First-principles data

Crystal	Symmetry	Case	observed	Functional	Remark	Highest-frequency Γ mode without LO–TO splitting [cm-1]
NaV(SO₄)₂	#12	-	-	r2SCAN+U	without LO-TO splitting	1313
VSe2	R3m	-	-	HSE06+D3(BJ)	without LO-TO splitting	387
intermetallic NbPt₃	#221	-	-	GGA-PBEsol	without LO-TO splitting	171
normal spinel magnesium orthotitanate	-	-	Mg2TiO4 (alloy, Fd-3m): highest zone-centre phonon = 728 cm⁻¹ (Raman spectroscopy)	r²SCAN	without LO-TO splitting	781
Cu₂Te₂S	#12	-	-	r²SCAN	without LO-TO splitting	282
intermetallic YCuGa₅	#123	-	-	HSE	without LO-TO splitting	221
Sr₂TiO₃F₂	#129	-	-	r²SCAN	without LO-TO splitting	894
ordered Ta₀.₅Nb₀.₅WMo₄	#2	-	-	r²SCAN	without LO-TO splitting	279
ordered BaTe₀.₆S₀.₂Se₀.₂	#8	-	-	r²SCAN	without LO-TO splitting	167
Rb2HgF6	Fm-3m	-	-	HSE	doubtful: the run may have ended in a false, metastable or unconverged electronic or spin state; without LO-TO splitting	472
LuGaO₃ (lutetium gallium oxide)	#185	-	-	r²SCAN	without LO-TO splitting	720
1T-palladium diselenide	#164	-1% axial strain in the [0001] direction	unstrained PdSe2 (orthorhombic puckered pentagonal layered, Pbca): highest zone-centre phonon = 271.5 cm⁻¹ (300 K, Raman)	MACE-MPA-0 (machine-learned potential)	without LO-TO splitting	192
intermetallic Ca₂IrNi	#160	-	-	HSE06+D3(BJ)	doubtful: the run may have ended in a false, metastable or unconverged electronic or spin state; without LO-TO splitting	213
GeAs₂Te₄	#62	-	-	r2SCAN+rVV10	without LO-TO splitting	202
ordered Mg₀.₅Cd₀.₅GeAs₂	#82	+2% axial strain in the [100] direction	-	HSE	without LO-TO splitting	292
CrSnO₄ (chromium tin oxide)	#12	-	-	r2SCAN+U	without LO-TO splitting	779
Nd2Zr2O7	Fd-3m	-	-	vdW-DF3-opt2	without LO-TO splitting	741
CsGeO6I	P312	-	-	AM05	without LO-TO splitting	657
NbSbF₁₀	#2	-	-	r2SCAN+rVV10	without LO-TO splitting	770
LaZnNiGe₂ (lanthanum zinc nickel germanide)	#119	-	-	PET-OMat-S (machine-learned potential)	without LO-TO splitting	230
ordered SrGe₂Sb₁.₅As₀.₅	#8	-	-	r²SCAN	without LO-TO splitting	192
Sc₃N₂ (scandium nitride)	#164	ε_biax = +0.5% in the (0001) plane	-	PET-OMat-S (machine-learned potential)	without LO-TO splitting	524
cesium hexachloroniobate(V)	#148	at 6 GPa	-	r²SCAN	without LO-TO splitting	390
intermetallic Pd₃Au₄Cu	#12	-	-	PET-MAD-S 1.6 (machine-learned potential)	without LO-TO splitting	182